{"formula": "Ag2BaSiSeS3", "sg": "P1", "xc": "r2SCAN with spin–orbit coupling", "ratio of electrical conductivity to relaxation time at 600 K without doping [×10¹⁸ per Ω m s]": 1.7e-05, "ratio of electrical conductivity to relaxation time at 900 K without doping [×10¹⁸ per Ω m s]": 0.0016}
{"formula": "yttrium indium oxide", "sg": "P63cm", "xc": "DFT (r2SCAN)", "αe": 1.53, "e⁻ polaron binding energy [meV]": 104, "electron polaron mass [m0]": 0.53, "mean longitudinal optical phonon energy [meV]": 66}
{"formula": "γ-Si3N4", "sg": "Fd-3m", "case": "Al on Si's site, site 8a at 0.12 0.12 0.12, in the growth that favours it most", "xc": "r2SCAN with HSE06 band edges", "formation energy (EF = Eg/2) [eV]": 0.98}
{"formula": "OsBeGe", "sg": "I4mm", "xc": "PET-OMat-S (machine-learned potential)", "V/N [Å³ per atom]": 12.3}
{"formula": "rock-salt lithium fluoride (100)/cubic germanium(111) interface, lattice match 3", "xc": "r2SCAN+rVV10 with HSE06 band edges", "valence-band offset (LiF minus Ge) [eV]": -6.25, "conduction-band offset (LiF minus Ge) [eV]": 4.93}
{"formula": "orthorhombic antiperovskite Ca3SiO", "sg": "Pnma", "case": "substitutional boron impurity at the silicon site", "xc": "r2SCAN with HSE06 band edges", "zero-phonon line for electron capture in charge state 0 [eV]": 0.44, "dFC (electron capture, initial charge state 0) [eV]": 0.21, "avg. phonon energy (e⁻ capture at q = 0) [meV]": 33, "lower limit of the Huang-Rhys parameter for electron capture at q = 0": 6.4, "classical activation energy for non-radiative electron capture by a centre of charge 0 [eV]": 0.06}
{"formula": "AmPa2O6", "sg": "P-3m1", "xc": "DFT (r2SCAN)", "Pa 6d contribution to N(EF) in states per eV per Pa atom": 0.049, "Pa 5f contribution to N(EF) in states per eV per Pa atom": 1.24, "Am 6d contribution to N(EF) in states per eV per Am atom": 0.029, "Am 5f contribution to N(EF) in states per eV per Am atom": 1.58, "O 2p contribution to N(EF) in states per eV per O atom": 0.033}
{"formula": "sigma-nickel diphosphate", "xc": "r2SCAN+U", "3d orbital population per Ni atom (occupied states)": 8.2, "occupied Ni 3d band center relative to the valence band maximum [eV]": -2.35, "3p orbital population per P atom (occupied states)": 1.1, "occupied P 3p band center relative to the valence band maximum [eV]": -5.91, "2p orbital population per O atom (occupied states)": 5.1, "occupied O 2p band center relative to the valence band maximum [eV]": -3.36}
{"formula": "C11H11N5O4", "sg": "P-1", "xc": "hybrid DFT (HSE06)", "theoretical Eg (direct) [eV]": 3.48, "theoretical fundamental gap including spin–orbit effects [eV]": 3.48}
{"formula": "Pd8Ga2Se", "sg": "C2/m", "xc": "DFT (r2SCAN)", "reflectivity (450 nm) [%]": 49, "reflectivity (550 nm) [%]": 52, "reflectivity (633 nm) [%]": 54, "reflectivity (650 nm) [%]": 54}
{"formula": "Cu2Y2O5", "sg": "C2/m", "case": "temperature: 300 K", "xc": "DFT (r2SCAN)", "lattice thermal conductivity (κl) along [100] [W/(m K)]": 2.4, "lattice thermal conductivity along the b axis [W/(m K)]": 4.0, "lattice thermal conductivity along [001] [W/(m K)]": 2.7}
{"formula": "Cu7Rh", "sg": "Fm-3m", "case": "(001) biaxial strain, ε = -1%", "xc": "hybrid DFT (HSE06)", "V/N [Å³ per atom]": 12.2}
{"formula": "zinc(II) oxide", "sg": "R3m", "case": "temperature: 300 K", "xc": "DFT (r2SCAN)", "a-axis κph within one 100 nm crystallite [W/(m K)]": 19, "intragrain lattice thermal conductivity along b for a grain size of 100 nm [W/(m K)]": 19, "lattice thermal conductivity along the c axis within a single 100 nm grain [W/(m K)]": 18}
{"formula": "Cr4GeS8", "sg": "F-43m", "xc": "Boltzmann equation in r2SCAN", "coherence fraction κC/(κP + κC) at 300 K from r2SCAN BTE calculations [%]": 1.46, "mean phonon Γ/ω at 300 K (r2SCAN BTE) [%]": 0.56}
{"formula": "SnNi2Sr", "sg": "R-3m", "xc": "DFT (r2SCAN)", "shear modulus [GPa]": 31.2, "modulus of elasticity [GPa]": 81.4, "Poisson's ratio": 0.30, "D_calc [g/cm3]": 6.23, "hydrostatic bulk modulus [GPa]": 63.9, "Ranganathan–Ostoja-Starzewski anisotropy index": 2.1}
{"formula": "SbSiTe3", "sg": "R-3", "expt.": "band gap 0.6 eV (powder, optical absorption edge)", "xc": "evGW0 from r2SCAN", "minimum vertical QP gap in eigenvalue-only self-consistent GW with fixed W (evGW0) [eV]": 1.06}
{"formula": "(NH4)2CuCl4·2H2O", "sg": "P42/mnm", "xc": "r2SCAN+rVV10", "first-order pressure coefficient of the electronic gap [meV/GPa]": -89.9, "theoretical hydrostatic deformation potential of the gap (dE_g/dlnV) [eV]": 2.35, "theoretical hydrostatic deformation potential of the lowest direct gap (dE/d ln V) [eV]": 2.42, "volume scaling exponent of the magnetic moment": 0.06, "hydrostatic bulk modulus [GPa]": 26.2}
{"formula": "Sc2TiN3", "sg": "I4/mmm", "xc": "DFT (r2SCAN)", "V/N [Å³ per atom]": 10.7}
{"formula": "C4H22Cl3NdO10", "sg": "P-1", "xc": "r2SCAN+rVV10", "m*_DOS (electrons) [m0]": 0.67, "electron effective density of states (Nc) at 300 K [per cm³]": 1.4e+19, "energy distance from the lowest conduction band to the next [eV]": 0.91, "valence-band hole effective mass [m0]": 8.5, "valence band DOS mass [m0]": 7.6, "NV (300 K) [per cm³]": 5.2e+20}
{"formula": "Cu2SrBaP2", "sg": "P-3m1", "xc": "DFT (r2SCAN)", "main component Vzz of the EFG tensor at P [×10²¹ V/m²]": -2.28, "asymmetry parameter of the electric field gradient at P": 0.00}
{"formula": "AgDySe2", "sg": "P212121", "case": "(010)-oriented surface, top layer Se, then Se and DyAg, from the bulk band edges", "xc": "hybrid DFT (HSE06)", "remark": "4f levels left out", "surface ionization energy [eV]": 6.32}
{"formula": "AlFeCu2O4", "sg": "P-3m1", "xc": "r2SCAN+U", "hole effective mass mh* in the (001) plane [m0]": 3.9, "mh* along c [m0]": 12}
{"formula": "PtCo", "case": "(10-10)-oriented slab, roughly 9 Å in thickness, outermost Pt sites occupied by Pd", "xc": "DFT (r2SCAN)", "work function φ [eV]": 5.04}
{"formula": "Ga3Al3NP3As2", "sg": "Pm", "xc": "DFT (PBEsol)", "V/N [Å³ per atom]": 19.2}
{"formula": "niobium oxytrifluoride", "sg": "Cmcm", "case": "electron carriers", "xc": "HSE06 with spin–orbit coupling", "Seebeck coefficient S at T = 900 K and doping concentration 1e+18 cm⁻³ [uV/K]": -675, "Seebeck coefficient S at T = 900 K and doping concentration 1e+19 cm⁻³ [uV/K]": -476, "Seebeck coefficient S at T = 900 K and doping concentration 1e+20 cm⁻³ [uV/K]": -278, "Seebeck coefficient S at T = 900 K and doping concentration 1e+21 cm⁻³ [uV/K]": -91}
{"formula": "L21 AlRu2Nb", "case": "[001] axis strained by +1.6%, remaining dimensions unchanged", "xc": "WC", "density of states N(E) averaged over approximately EF ± 0.2 eV [states/eV per atom]": 0.075}
{"formula": "chalcopyrite copper gallium telluride", "case": "+1% uniaxial deformation along [100]", "xc": "hybrid DFT (HSE06)", "lowest optical phonon frequency at Γ (imaginary shown as negative) [cm⁻¹]": 57.75}
{"formula": "GaMgF5", "sg": "C2221", "case": "substitutional lithium impurity at the magnesium site", "xc": "r2SCAN with HSE06 band edges", "remark": "further charges may be stable", "(0/1-) charge transition level above the VBM [eV]": 3.14, "(0/1-) charge transition level below the CBM [eV]": 5.20}
{"formula": "CoK3Cs3F8", "sg": "C2/m", "xc": "r2SCAN+U", "V/N [Å³ per atom]": 22.2}
{"formula": "LiAuH2", "sg": "R-3m", "case": "+3% uniaxial strain along [0001], other dimensions held", "xc": "WC", "theoretical Eg [eV]": 0.16}
{"formula": "Ce4N2Te3", "sg": "C2/m", "xc": "r2SCAN+rVV10", "density of states at the Fermi energy including spin-orbit interaction [per eV per atom]": 0.65}
{"formula": "ZrThSe6", "sg": "Pm", "case": "(001)-oriented surface", "xc": "r2SCAN+rVV10", "surface energy σ [J/m2]": 0.16}